Computed values

1. Ba1 P5 (P2<sub>1</sub>/m, #11): r2SCAN+rVV10 energy above hull 82 meV/atom, cohesive energy 3.84 eV/atom, states at Fermi level 0.33 per eV per atom, unenhanced Sommerfeld coefficient 4.62 mJ/(mol K²), density 3.34 g/cm³
2. P1 Pd1 Ru1 (F-43m, #216): PBEsol+DMFT electronic heat capacity coefficient γ 3.213 mJ/(mol K²)
3. A15 V<sub>3</sub>Ge: PBEsol+DMFT electronic heat capacity coefficient γ 24.052 mJ/(mol K²) [experimental value: Sommerfeld coefficient 32.32 mJ/(mol K²) (by relaxation calorimetry, on a polycrystal)]
4. BaCaSbF7 (P21/c): r2SCAN vibrational entropy (50 K) 33 J/(mol K), vibrational entropy (100 K) 97 J/(mol K), vibrational entropy (200 K) 212 J/(mol K), vibrational entropy (298 K) 297 J/(mol K), vibrational entropy (600 K) 462 J/(mol K), vibrational entropy (1000 K) 587 J/(mol K)
5. Sn3SeS2 (C2/c): r2SCAN+rVV10 energy above hull 80 meV/atom, cohesive energy 3.64 eV/atom, states at Fermi level 0.002 per eV per atom, unenhanced Sommerfeld coefficient 0.030 mJ/(mol K²), density 5.53 g/cm³, formation energy with spin-orbit coupling -0.417 eV/atom
6. Ge1 Nb1 Ta1 (I4/mmm, #139): PBEsol+DMFT electronic heat capacity coefficient γ 4.134 mJ/(mol K²)
7. As1 Hf1 Ti1 (P-62m, #189): PBEsol+DMFT electronic heat capacity coefficient γ 7.017 mJ/(mol K²)
8. B6 Sc1 V2 (P6/mmm, #191), P6/mmm ordering, 50% unlike pairs: PBEsol+DMFT electronic heat capacity coefficient γ 8.100 mJ/(mol K²)